Computed values

Formula  Space group  System  Method  Remark  Result  expt.
Co2FeAl  P4/mmm  -  RPA@PBEsol  doubtful: it includes the strain energy of another functional's geometry  E_f -0.30 eV atom⁻¹  Co2FeAl (alloy, Pm-3m): formation enthalpy -90 kJ/mol (298 K, high-temperature direct synthesis calorimetry)
ordered Mg0.5Zn1.5IrSi  P3m1  -  r2SCAN meta-GGA  -  unscreened Drude plasma energy 5.50 eV; minimum unscreened plasma energy over polarizations 1.59 eV; lowest plasmon energy ħω_pl 17.91 eV; fraction of incident sunlight absorbed by an opaque specimen 50 %; T_lum (film thickness 10 nm) 37 %; energy width ΔE of the hyperbolic window 0.43 eV  -
ZrP2O6Cl2  P-3m1  -  SevenNet-0+D3(BJ) (machine-learned potential)  -  min. optical phonon freq. at Γ (imag. as negative) 75.39 cm-1  -
BaCaSbF7  P21/c  -  r2SCAN meta-GGA  -  vib. free energy (50 K) 40 meV atom⁻¹; vib. free energy (100 K) 36 meV atom⁻¹; vib. free energy (200 K) 20 meV atom⁻¹; vib. free energy (298 K) -6 meV atom⁻¹; vib. free energy (600 K) -128 meV atom⁻¹; vib. free energy (1000 K) -347 meV atom⁻¹  -
Ni3N(11-21)/In4Sn3O12(001)  -  -  r2SCAN+rVV10  this method failed a lab check: work of separation  W_sep 2.05 J/m²  -
ZrPd2Sb  P63/mmc  -  MS-B86bl  -  DOS within ~0.2 eV of EF 0.601 states/eV per atom  -
SrLa2Zn9  R-3m  -  r2SCAN meta-GGA  -  closest Zn–Zn contact distance 2.62 angstrom; Sr–Zn nearest-neighbor distance 3.22 angstrom; La–Zn nearest-neighbor distance 3.25 angstrom  -
Cs3Ta2S11  P21/c  -  HSE06 hybrid DFT  -  theoretical Eg^dir 2.68 eV; theoretical Eg (with SOC) 2.65 eV; theoretical SOC-corrected minimum direct gap 2.67 eV  -
Ti4AuIn3  P4/mmm  (110)-oriented surface, 8.3 Å film  HISS  doubtful: it includes the strain energy of another functional's geometry  specific surface energy 1.53 J/m²  -
perovskite CdVO3  Pnma  -  HSE06, on the structure from r2SCAN+U  -  ion-clamped dielectric constant 6.38  -
In2AlN2As  P3m1  -  DFT (PBEsol)  -  bulk elastic modulus 101 GPa  -
Na2AgAsS4  I-4  -  r2SCAN+rVV10  -  theoretical Eg 1.40 eV  -